Computed values

C₁₂H₉GdN₂O₈ (Cc, no. 9) was studied in HSE06, where its computed VBM–CBM gap equals 3.1 eV.
Within r2SCAN, Zr₂AlIn (I4/mmm, no. 139) is found to have a computed VBM–CBM gap of 0.0 eV.
Within PBEsol0, AgZnInSe₃ (Cm, no. 8) is found to have a computed VBM–CBM gap of 1.4 eV.
Within HSE06, CaCoTe₂O₈ (Cmmm, no. 65) is found to have a computed VBM–CBM gap of 2.0 eV.
MgCdZn₄O₆ (P3, no. 143) ((0001) in-plane biaxial strain of +3%, no out-of-plane cell relaxation) was studied in evGW@r2SCAN, where its computed VBM–CBM gap equals 3.1 eV.
RbPbP (P3m1, no. 156) was studied in HSE06, where its computed VBM–CBM gap equals 0.9 eV.
Within rVV10, C₄H₆N₂S₂Sn (Pmmn, no. 59) (at 4 gigapascals) is found to have a computed VBM–CBM gap of 3.3 eV.
Within PBEsol, the (112̄0) face of V₂CoNi₂Si₄ (P3m1, no. 156) (7.5 Å thick film) is found to have a computed VBM–CBM gap of 0.0 eV.
Within HSE06, ZnCoO(PO4) (P-1) is found to have a computed VBM–CBM gap of 2.6 eV.
SrTeO₄ (strontium tellurate) (Pbcn, no. 60) was studied in HSE06, where its computed VBM–CBM gap equals 4.4 eV.
La₁₂Cu₅AlSi₃S₂₈ (P1, no. 1) was studied in HSE06, where its computed VBM–CBM gap equals 2.8 eV.
VAl₅ (P6₃22, no. 182) was studied in HSE06, where its computed VBM–CBM gap equals 0.0 eV.
ZnAl₄As₄Se (R3m, no. 160) was studied in evGW0, where its computed VBM–CBM gap equals 2.5 eV.
Within HISS+SOC, Hf₃S (P6₃22, no. 182) is found to have a computed VBM–CBM gap of 0.0 eV.
NaAgPbF₆ (P4₂nm, no. 102) was studied in HSE06, where its computed VBM–CBM gap equals 2.0 eV.
Within r2SCAN, Li₂HfTiPd₂In₂ (P4̄m2, no. 115) is found to have a computed VBM–CBM gap of 0.6 eV.
Within r2SCAN, NbCo₄B₂ (Cmmm, no. 65) is found to have a computed VBM–CBM gap of 0.0 eV.
TaAgAl (I4mm) (on the lattice of TaPtAl) was studied in HSE03, where its computed VBM–CBM gap equals 0.0 eV.
Within r2SCAN, MnZnAl₂ (I4̄m2, no. 119) is found to have a computed VBM–CBM gap of 0.0 eV.
When ZnAl2Se4 (I-4) is measured, the band gap is 3.52 eV (13 K, optical energy gap). ZnAl₂Se₄ (zinc aluminum selenide) (P4̄2c, no. 112) was studied in DD-r2SCANH with spin-orbit coupling, where its computed VBM–CBM gap equals 4.0 eV.
Sr₄ZrPb₃O₁₂ (P1̄, no. 2) ((010) biaxial strain, ε = -1.6%) was studied in LDA, where its computed VBM–CBM gap equals 1.4 eV.
Within HSE06+D3(BJ), TiSn₂S₂Te₂Se₂ (C2/m, no. 12) ((100) biaxial strain, ε = -3%) is found to have a computed VBM–CBM gap of 0.0 eV.
HfTa (Fd3̄m, no. 227) was studied in SCAN+rVV10, where its computed VBM–CBM gap equals 0.0 eV.
Zr₂NiRuSb₂ (I4̄2d, no. 122) was studied in r2SCAN, where its computed VBM–CBM gap equals 0.6 eV.
Within GW (G₀W₀@r2SCAN), GeTa₂O₆ (Cc, no. 9) is found to have a computed VBM–CBM gap of 4.0 eV.
BiMoF₆ (R3̄, no. 148) was studied in HSE06, where its computed VBM–CBM gap equals 3.5 eV.
Within an optimally tuned hybrid with spin-orbit coupling, Sr₁₀V₆O₂₅ (P6̄, no. 174) is found to have a computed VBM–CBM gap of 4.7 eV.
Within r2SCAN, ZrSe2O6 (P-3m1) (+1.5% biaxial strain in the (0001) plane) is found to have a computed VBM–CBM gap of 4.3 eV.
Within HSE06, Ba₂TiS₄ (I4/mmm, no. 139) is found to have a computed VBM–CBM gap of 0.6 eV.
K₂Cu₃S₂Cl (R3̄m, no. 166) was studied in r2SCAN+rVV10, where its computed VBM–CBM gap equals 1.6 eV.
HfPtAl (P6̄2c, no. 190) was studied in r2SCAN, where its computed VBM–CBM gap equals 0.0 eV.
Ti₄Se₅S (C2/m, no. 12) was studied in r2SCAN, where its computed VBM–CBM gap equals 0.0 eV.